MoRbS₂ [R3̄m, no. 166] was studied in DFT-r2SCAN, where its calculated least direct gap equals 1.64 eV.
Li3CuS2 [Ibam] was studied in DFT-HSE06, where its calculated least direct gap equals 3.07 eV.
Within DFT-HSE06, Li2SCl6 [P42/mnm] is found to have a calculated least direct gap of 2.91 eV.
Cs2C3O7 [P21] was studied in DFT-r2SCAN, where its calculated least direct gap equals 4.56 eV.
C₂InN₃ [Pm, no. 6] was studied in DFT-HSE06, where its calculated least direct gap equals 2.82 eV.
Ba₂BiO₆Ru [R3̄, no. 148] was studied in DFT-r2SCAN, where its calculated least direct gap equals 0.89 eV.
Measurements on CsCl (Pm-3m) find a band gap of 8.3 eV. Within DFT-HSE06, rock-salt CsCl [Fm-3m] is found to have a calculated least direct gap of 6.31 eV.
Br₂Ra₂Se [P3̄m1, no. 164] was studied in DFT-HSE06, where its calculated least direct gap equals 3.99 eV.
Br₆Cs₂GeNi [P6̄m2, no. 187] was studied in DFT-r2SCAN, where its calculated least direct gap equals 1.46 eV.
Within DFT-HSE06, rhombohedral cesium lead trifluoride is found to have a calculated least direct gap of 4.82 eV.
Within r²SCAN+rVV10, Cs₂Se₂Te [Cmc2₁, no. 36] is found to have a calculated least direct gap of 1.15 eV.
In the lab, TeO2 (alpha-TeO2 (paratellurite), P41212) shows a smallest direct gap of 3.79 eV (powder, diffuse reflectance spectroscopy). tellurium(IV) oxide [P2₁, no. 4] was studied in DFT-HSE06, where its calculated least direct gap equals 4.82 eV.
CaCsSb [P4/nmm, no. 129] was studied in r²SCAN+rVV10, where its calculated least direct gap equals 2.20 eV.
Cl₂KNa [P4/mmm, no. 123] was studied in DFT-HSE06, where its calculated least direct gap equals 6.19 eV.
Within DFT-HSE06, BaSb2Se4 [P21/c] is found to have a calculated least direct gap of 1.85 eV.
BrFHg₄O₂ [P1̄, no. 2] was studied in DFT-HSE06, where its calculated least direct gap equals 2.62 eV.
CuHfSe₃Tl [Cmcm, no. 63] was studied in DFT-HSE06, where its calculated least direct gap equals 1.34 eV, its density equals 7.83 g/cm³ and its energy above competing phases equals -11 meV/atom.
F₂Rb [I4/mmm, no. 139] was studied in DFT-HSE06, where its calculated least direct gap equals 4.04 eV, its density equals 3.04 g/cm³ and its energy above competing phases equals 56 meV/atom.
Within DFT-HSE06, LiS₂Sb [Cc, no. 9] is found to have a calculated least direct gap of 1.28 eV and a density of 3.61 g/cm³.
cubic rubidium germanium tribromide [Pm3̄m, no. 221] was studied in HSE06+D3, where its calculated least direct gap equals 0.69 eV, its density equals 4.11 g/cm³ and its energy above competing phases equals 23 meV/atom.
Within r²SCAN+U, sodium trifluoromanganate [Pna2₁, no. 33] is found to have a calculated least direct gap of 4.01 eV.
Within DFT-r2SCAN, Na₂O₄PbTi [Cm, no. 8] is found to have a calculated least direct gap of 3.98 eV.
Fe₂S₃Se [Pmn2₁, no. 31] was studied in DFT-HSE06, where its calculated least direct gap equals 2.59 eV.
Within DFT-r2SCAN, CsCu₃K₂Sb₂ [R3̄m, no. 166] is found to have a calculated least direct gap of 1.38 eV.